Simulation summary

Calculations on Nb2Ru5CuB2 (space group No. 127) with r2SCAN yield a L* (CIELAB colour) of 81, a color coordinate a* of -1, a CIELAB b* (+ yellow, − blue) of 1 and a CIELAB chroma of 1. With r2SCAN+rVV10, we obtain for a film of Li(100) on Co2Al9(001) a separation work of 1.90 J/m^2, a smallest cross-interface atomic separation of 2.65 Å and a contact potential of -1.04 eV. In the lab, Li2HgGeSe4 (orthorhombic, Pmn21) shows a band gap of 2.27 eV. Calculations on Li2HgGeSe4 (space group No. 121) with r2SCAN+rVV10 yield a calculated bandgap of 1.39 eV. Calculations on the (100) surface of sulfur trioxide (space group No. 14) (top layer 2 O, then S, from the bulk band edges) with HSE06 yield a surface ionisation energy of 10.59 eV. With r2SCAN with HSE06 band edges, we obtain for In_{Sn} in tin(II) oxysulfate (space group No. 114) (site multiplicity 8, Wyckoff letter e, coordinates 0.02 0.29 0.76) a (+3/+1) thermodynamic transition level above the valence band edge of 0.95 eV, a (+3/+1) thermodynamic transition level below the conduction band edge of 3.64 eV, a (+1/-1) thermodynamic transition level above the valence band edge of 1.86 eV and a (+1/-1) thermodynamic transition level below the conduction band edge of 2.74 eV. With r2SCAN, we obtain for As_{O} in melt-quenched amorphous Al2O3 (average over sites, Fermi level at the valence band maximum, references black arsenic and molecular O2) (remark: the same calculation in HSE06 failed its lab check; a learned potential made the glass) a defect formation enthalpy in charge state +1 of 5.06 eV, a defect formation enthalpy in charge state 0 of 7.17 eV and a defect formation enthalpy in charge state -1 of 9.62 eV. Calculations on Hg3Se2S (space group No. 9) with r2SCAN + SOC (remark: The undoped crystal's own electrons and holes change the coefficient by 10 μV/K or more up to 10¹⁹ per cm³ at 300 K, up to 10²⁰ at 600 K and up to 10²⁰ at 900 K, and the second set's often at heavier doping and lower temperature too. Those values, of which some even have their sign reversed, hang on the gap, and on giving electrons and holes the same relaxation time. r2SCAN can close a real gap. HSE06 gives these bands no gap) yield a σ3/τ (undoped, 300 K) of 0.83 ×10¹⁸ per Ω m s, a σ3/τ (undoped, 600 K) of 2.2 ×10¹⁸ per Ω m s and a σ3/τ (undoped, 900 K) of 4.0 ×10¹⁸ per Ω m s. In the lab, Mg2GeO4 (Fd-3m) at ambient pressure shows a refractive index of 1.769 (powder, at 589 nm, grain immersion in white light). With r2SCAN, we obtain for magnesium orthogermanate (space group No. 74) (4 GPa) a lowest zone-centre optic mode frequency (negative when imaginary) of 162.5 1/cm, an average ε∞ of 3.148 and a long-wavelength refractive index n∞ averaged over polarisation directions of 1.774.